First-principles data

Q: What does r²SCAN give for Ba4Pd3Ge (Pmm2)?
A: The worst-axis ρ_0λ is 121 ×10⁻¹⁶ Ω m².

Task: estimate the r²SCAN result for MoNb2Ba2KO9 (#164).
Answer: maximum magnetic moment on an individual atom 1.31 Bohr magnetons, saturation magnetisation μ_0M_s 0.00 T and magnetic energy difference ΔE = E_other − E_FM (lowest-energy other order) -182 meV per magnetic atom

Task: estimate the r²SCAN result for Ni8Si2P (Immm).
Answer: bare intraband plasma frequency ħω_p 3.50 eV, lowest bare plasma energy over all polarisations 2.95 eV, energy of the lowest plasmon mode 20.33 eV, localised surface plasmon Q factor (−ε_1/ε_2) for 633 nm light 0.34, absorptance averaged over the solar spectrum in the opaque limit 39 % and visible light transmission (VLT) through a 10 nm film 28 %

Task: estimate the PBEsol result for ordered Ta0.75Nb0.25 (#63).
Answer: V/N 17.7 Å3/atom

When ZnP2 (P43212) is measured, the smallest direct gap is 2.46 eV (optical spectra) and the band gap is 2.14 eV (300 K, indirect absorption edge).
Q: What does GW (G0W0 from r2SCAN) give for α-ZnP2?
A: The computed minimum direct energy gap is 2.39 eV, the Z(VBM) is 0.77, the spectral weight of the quasiparticle peak at the CBM is 0.78, the computed band gap including spin-orbit coupling is 2.25 eV and the computed E_g^dir (with SOC) is 2.39 eV.

Task: estimate the HSE06 with spin–orbit coupling result for electron transport in orthorhombic ScLaO3.
Answer: highest power factor normalised by the relaxation time at 300 K 6.5 ×10¹⁰ W/(m K² s), highest power factor normalised by the relaxation time at 600 K 23 ×10¹⁰ W/(m K² s) and highest power factor normalised by the relaxation time at 900 K 37 ×10¹⁰ W/(m K² s)

Q: What does HSE03 give for a (001)-oriented pseudobrookite-type TiSc2O5 surface (film 20.0 angstroms in thickness) (remark: doubtful: it includes the strain energy of another functional's geometry)?
A: The E_surf is 1.16 J/m2.

Task: estimate the a dielectric-dependent hybrid with spin–orbit coupling result for PbTiO3/SrSnO3 on NdScO3(001).
Answer: valence band step from SrSnO3 to PbTiO3 1.80 eV, computed E_g(PbTiO3) 2.33 eV and computed E_g(SrSnO3) 4.41 eV

Task: estimate the r²SCAN result for LaScZn (P4/nmm).
Answer: 5d-projected local density of states at the Fermi level per eV per lanthanum atom 0.83, 4f-projected local density of states at the Fermi level per eV per lanthanum atom 0.11, 3d-projected local density of states at the Fermi level per eV per scandium atom 0.89 and 3d-projected local density of states at the Fermi level per eV per zinc atom 0.016

Task: estimate the r²SCAN result for BiInZr6 (#38).
Answer: electric field gradient V_zz at In -2.17 ×10²¹ V/m², η_Q(In) 0.22, magnitude of C_Q(In) 40.4 MHz, highest ν_NQR(In) 6.71 MHz, electric field gradient V_zz at Bi -8.62 ×10²¹ V/m² and η_Q(Bi) 0.71

Q: What does r2SCAN with spin–orbit coupling give for electron transport in Zn3B2O6 (#2)?
A: The Seebeck coefficient at 300 K and a carrier concentration of 1e+18 cm⁻³ is -391 μV/K, the Seebeck coefficient at 300 K and a carrier concentration of 1e+19 cm⁻³ is -201 μV/K and the Seebeck coefficient at 300 K and a carrier concentration of 1e+20 cm⁻³ is -62 μV/K.

Task: estimate the PBEsol result for Hg3Cd3S4Se2 (#1) ((2+2) SL).
Answer: V/N 26.3 Å3/atom

Q: What does r²SCAN give for TiCoPt (Cmcm)?
A: The mean Ti Bader volume is 9.2 Å³, the mean Co Bader volume is 12.0 Å³ and the mean Pt Bader volume is 20.1 Å³.

Task: estimate the r²SCAN result for a (011)-oriented Zn2Sr surface (#74) (top layer Zn, then Zn and Sr).
Answer: outward relaxation of surface Zn atoms relative to the slab center -0.26 angstrom

Task: estimate the PBEsol result for ScAl2Si (I4/mmm).
Answer: V/N 16.4 Å3/atom

Q: What does r2SCAN+U give for Ti2VO7P (#1)?
A: The bulk modulus B_0 is 135 GPa.